Calculated properties

- cubic Al₄PN₃ [P-43m, No. 215]: LAK directional harmonic mean hole mass ⟨1/mh*⟩⁻¹ 0.644 mₑ, ΔE_mix vs. F-43m AlP and F-43m AlN 306.4 meV/atom
- orthorhombic lead hafnium oxide [Ima2, No. 46]: HSE06 average volume per atom 15.2 Å³ per atom [measured: PbHfO3 (Pbam): volume = 14.12 Å³/atom (diffraction)]
- monoclinic MnVO₄ [Pc, No. 7]: r2SCAN+U average volume per atom 10.1 Å³ per atom
- titanium aluminide (101)/scandium phosphate (100) (zircon type) stack: r2SCAN+rVV10 interfacial separation 1.84 Å
- monoclinic Y₈PtGa₂ [C2/m, No. 12]: r2SCAN elastic stiffness constant C11 80.9 GPa, elastic stiffness constant C12 37.8 GPa, elastic stiffness constant C13 42.8 GPa, elastic stiffness constant C22 91.2 GPa, elastic stiffness constant C23 49.6 GPa, elastic stiffness constant C33 83.3 GPa
- Na2ScZrS4 [P2/m]: r2SCAN average volume per atom 19.9 Å³ per atom
- monoclinic InAlGa₂TeSe₃ [Cm, No. 8]: r2SCAN+D3(BJ) directional harmonic mean hole mass ⟨1/mh*⟩⁻¹ 0.337 mₑ, frequency of the highest optical mode at Γ in the computed cell 377.8 cm⁻¹, ΔE_mix vs. Cm InGa₃TeSe₃ and Cm InAl₃TeSe₃ -4.642 meV/atom
- Y2In on β-Ga2O3(100): r2SCAN with HSE06 band edges (remark: this method failed its lab check) Schottky barrier Φp 4.28 eV
- trigonal Ni₂Ag₂In₅Bi [P3m1, No. 156]: LDA (remark: doubtful: it includes the strain energy of another functional's geometry) formation energy from the elements -0.01 eV atom⁻¹
- trigonal TiSi₄C₅ [P3m1, No. 156]: HSE06 calculated energy band gap 1.84 eV
- Zr2AsPS2 [Imm2]: r2SCAN bulk modulus B 114 GPa
- triclinic C₂₀H₁₂N₂O₄Pb [P-1, No. 2]: r2SCAN+rVV10 average Bader volume of N 14.2 Å^3, average Bader volume of H 6.5 Å^3, average Bader volume of Pb 24.7 Å^3, average Bader volume of C 10.1 Å^3, average Bader volume of O 16.6 Å^3
- monoclinic Sr₂(CN₂)Cl₂ [C2/m, No. 12], substitutional cobalt on the strontium site (CoSr): r2SCAN with HSE06 band edges (remark: further charges may be stable) unpaired electron count at charge +1 4, unpaired electron count at charge 0 3, unpaired electron count at charge -1 2, unpaired electron count at charge -2 1
- monoclinic Cr₁₆SiC₄ [C2/m, No. 12]: r2SCAN net spin moment 0.00 μB/atom
- rhombohedral Cd₂Zn₃Ga₃ [R32, No. 155], (0001)-plane biaxial strain: +2%: PBEsol average in-plane normal stress (+ tensile, − compressive) 0.413 GPa
- hexagonal AgAl₃ [P6₃/mmc, No. 194]: LDA density of states N(E) averaged over approximately EF ± 0.2 eV 0.446 states/eV per atom